First-principles data

TiN deposited on GaP (001) / r2SCAN with HSE06 band edges (remark: this method failed a lab check: a barrier's change between two contacts on one III–V crystal; this method failed a lab check: a barrier's change between two nitrides or other such compounds on Si or Ge) / ΦBn: 1.14 eV / ΦBp: 1.09 eV
ZrAlZn [I4mm] / PBEsol / theoretical Eg: 0.0 eV
Hf2V3Co [R-3m] / r2SCAN / lowest optical-branch frequency at the BZ center (negative for an imaginary mode): 101.2 cm^-1
Sr2InSn [P21/m] / r2SCAN (remark: metallic, and in good metals electrons carry most of the heat) / bulk/shear modulus ratio: 1.41 / longitudinal wave velocity: 3.67 km s⁻¹ / transverse speed of sound: 2.22 km s⁻¹ / average elastic wave velocity vm: 2.45 km s⁻¹ / Debye temperature: 222 K / theoretical minimum κL: 0.42 W/m-K
CsAlMo2O8 [P-3m1] / PET-MAD-S 1.6 (machine-learned potential) / V/N: 18 Å³/atom [measured: volume = 17.87 Å³/atom (diffraction)]
NbWAl10 [P312] / r2SCAN / lattice parameter a: 4.906 Å / lattice constant c: 8.919 Å
Li2CeLuF8 [I-4] / r2SCAN+U / magnetization M: 0.1 μB per atom
FeRh5 [P2/m] / PBEsol / magnetization M: 0.5 μB per atom
Cs2PaBr2Cl4 [C2/m] / r2SCAN+rVV10 / bulk modulus K: 17 GPa
Rb2KTeH [P4/mmm] / r2SCAN / lowest optical-branch frequency at the BZ center (negative for an imaginary mode): 42.51 cm^-1 / average high-frequency dielectric constant: 3.571 / direction-averaged n(0): 1.890 / birefringence n∥ − n⊥ relative to the optic axis: -0.012
TiNi5 [Cmmm] / r2SCAN / modulus of rigidity (G): 92.5 GPa / Young's modulus E: 242 GPa / Poisson's ratio (μ): 0.31 / density: 8.50 g cm⁻³ / bulk modulus B: 208 GPa / universal anisotropy index A^U: 0.91
Ag5ClF4 [I4/m] / HSE06 / theoretical Eg: 1.5 eV
chalcopyrite-type CuPN2 / HSE06 / enthalpy of formation: -0.3 eV per atom
Ta2Ge [I4/mcm] / LDA / DOS within ~0.4 eV of EF: 0.616 states/eV per atom
Cr4TiTe8 [P-3m1] / r2SCAN+rVV10 / bulk modulus K: 50 GPa
Al2RhSe5 [Pmn21] / r2SCAN+rVV10 / magnetization M: 0.0 μB per atom
Ge5S6 [F-43m] / r2SCAN / V/N: 27 Å³/atom
SrAlB3O7 [Cmme], (221) facet, terminated by a half layer of O over a half layer of O and BO, from the bulk band edges / HSE06 / surface ionization energy: 8.6 eV
Al2SbP [I-42d], (001) surface, ending in half a plane of Al over SbP / r2SCAN+rVV10 / shift of the outer Al atoms toward the vacuum, relative to the slab midplane: -1.64 Å
Mg2STe [Cm] / r2SCAN / relative energy E_rel (reference: I-42d ordering): 42.37 meV/atom
AuAs3O8 [C2/m] / LDA (remark: doubtful: it includes the strain energy of another functional's geometry) / enthalpy of formation: -1.1 eV per atom
α-MnSO4, at 600 K / r2SCAN+U / 3rd-order/2nd-order force ratio in percent for thermal displacements with classical statistics: 17 / percentage of the inverse lifetime of heat-carrying phonons due to four-phonon collisions: 24 / coherence contribution to lattice thermal conductivity in percent: 24
HfZrO4 [Pc], complex formed by a Mg substitutional on Hf and a W substitutional on Hf (Mg(Hf)–W(Hf)), an ordered alloy / HSE06 / ε(0/+1) − Ev: 0.83 eV / Ec − ε(0/+1): 4.76 eV / ε(−1/0) − Ev: 3.44 eV / Ec − ε(−1/0): 2.14 eV / ε(−2/−1) − Ev: 3.86 eV / Ec − ε(−2/−1): 1.72 eV
Li3RuO4 [P2/c], at 300 K / r2SCAN / median mean free path of heat carriers: 20 nm / median speed of heat-carrying phonons: 3.9 km s⁻¹ / median lifetime of the phonons responsible for heat conduction: 4.2 ps
RbAuPo [P63/mmc] / r2SCAN+rVV10 / V/N: 35 Å³/atom
YIrCoSi2 [I-4m2] / PET-OMat-S (machine-learned potential) / enthalpy of formation: -1.0 eV per atom
Ti2Ag [I4/mmm], +2% uniaxial strain along [100] / HSE06 / lowest optical-branch frequency at the BZ center (negative for an imaginary mode): 132.8 cm^-1
AuInI4 [I-4], (123) facet / r2SCAN+rVV10 / E_surf: 0.2 J m-2
Mn5SiO12 [Cmmm] / r2SCAN / enthalpy of formation: -2.1 eV per atom
Ga2S3 [C2/c] / HSE06 / theoretical Eg^dir: 3.28 eV / theoretical band-gap energy (incl. SOC): 3.28 eV [measured: Ga2S3 (Cc): band gap = 2.8 eV; Ga2S3 (α): optical gap = 3.42 eV (77 K)]
monoclinic ZrO2, complex formed by a Sr substitutional on Zr and a Sr substitutional on Zr (Sr(Zr)–Sr(Zr)) / HSE06 / pair binding energy for (Sr(Zr)–Sr(Zr)) (q = -4) from Sr(Zr) (q = -2) + Sr(Zr) (q = -2) (positive if bound): -0.54 eV
Ca2Zn5In [Cmcm] / r2SCAN / imaginary part of the interband dielectric function at 0.5 eV: 100 / imaginary part of the interband dielectric function at 0.75 eV: 65 / imaginary part of the interband dielectric function at 1 eV: 48 / imaginary part of the interband dielectric function at 1.25 eV: 31 / imaginary part of the interband dielectric function at 1.5 eV: 21 / imaginary part of the interband dielectric function at 2 eV: 15